First-principles data

Compound, Symmetry, Case, Functional, Remark, Result, experimental value
Ni3GaTe2, P63/mmc, -, DFT-LDA, -, crystal density 8.14 g/cm^3; D(E_F) 0.63 per eV per atom, -
InGaAl2O6, Cm, 1 + 1 superlattice, DFT (PBEsol), -, mean atomic volume 11 Å^3/atom, -
TlGa₃O₆, Cm, -, "a calculation of effective masses (r2SCAN on HSE06's structure, without spin-orbit coupling)", -, m_h* along the lightest direction 1.96 m0; hole effective mass in the heaviest direction 8.18 m0; separation ΔE between the top valence band and the next lower band at the hole band edge 0.23 eV; smallest vertical gap to the next band up among states near the conduction band edge 3.60 eV; smallest energy separation to the next band among states near the valence band maximum 0.00 eV, -
Fr₂NaLuCl₆, Fm-3m, -, r2SCAN+rVV10, -, crystal density 4.75 g/cm^3; ΔE vs. competing phases -35 meV/atom, -
BaHgIn₃, I4mm, -, r2SCAN+rVV10, -, solar absorptance of a flat surface 38 %; −ε′/ε″ (633 nm) 0.16; R at 633 nm 58 %; luminous transmittance in daylight (10 nm film) 20 %; polarization-dependent reflectance difference (633 nm) 1 points, -
antifluorite Li₂O, -, (111) in-plane biaxial strain of +1.2%, PBE+D3, -, computed minimum direct band gap 5.490 eV, -
rutile-type SiO₂, -, -, RPBE+D3, -, mean atomic volume 8 Å^3/atom, volume = 7.79 Å³/atom (diffraction)
defect pyrochlore NaSbO₃, -, -, r2SCAN meta-GGA, -, bulk elastic modulus 128 GPa, -
NaBeP, P4/nmm, -, r2SCAN meta-GGA, -, mean atomic volume 16 Å^3/atom, -
Cu3SbTe4, P-43m, -, DFT-LDA, -, mean atomic volume 23 Å^3/atom, -
r-BS, -, -, HSE06 hybrid DFT, -, computed smallest direct gap 4.37 eV, -
NaNCO, R3m, -, SCAN, -, electron effective mass 0.62 m0, -
Zr2TcAg, Fm-3m, -, DFT (PBE), -, mean atomic volume 19 Å^3/atom, -
L12 ScAl₃, -, -, PET-OMAD-S (machine-learned potential), -, G_VRH 62.10 GPa; Hill Young's modulus E_H 149.1 GPa; c11 158.5 GPa; c12 44.96 GPa; c44 65.93 GPa; polycrystalline Poisson's ratio ν (Hill average) 0.200, "shear modulus = 68 GPa, Young's modulus = 166 GPa (295 K), Poisson's ratio = 0.22 (L1_2, 298 K)"
AlAs, -, -, HSE06 hybrid DFT, -, computed minimum direct band gap 2.809 eV, smallest direct gap = 3.13 eV (Gamma-Gamma)
rock-salt ThSb, -, -, "r2SCAN, for the best-conducting or the mean polarisation", -, energy of the lowest-lying plasmon mode for the most conducting or the mean polarization 11.01 eV, -
rock-salt MgS, Fm-3m, +2.25% biaxial strain in the (111) plane, RPBE, -, computed band gap 2.7 eV, -
Li₂PtSn, F-43m, -, r2SCAN meta-GGA, -, E_form -0.7 eV atom⁻¹, -
K₃Sn₂O₃Br, P-3m1, -, r2SCAN+rVV10, -, magnetic moment per atom 0.0 μ_B/atom, -
VOBr, Pmmn, -, r2SCAN+U+rVV10, -, mean atomic volume 18 Å^3/atom, volume = 17.92 Å³/atom (diffraction)
Nb2S3Se, P3m1, "neutral Se vacancy (site 2 of 2), 36-atom cell", DFT (PBE), doubtful, DOS near E_F (about ±0.4 eV) 0.635 states/eV per atom, -
BN, P-6m2, "sheet, 1-layer slab", rev-vdW-DF2, -, cleavage energy 0.4 J/m², -
InGaAlN₃, P3m1, (0001) in-plane biaxial strain of +0.75%, DFT (PBEsol), -, computed band gap 0.8 eV, -
Zr₈CuCd, P4/mmm, -, DFT (PBEsol), -, E_form -0.1 eV atom⁻¹, -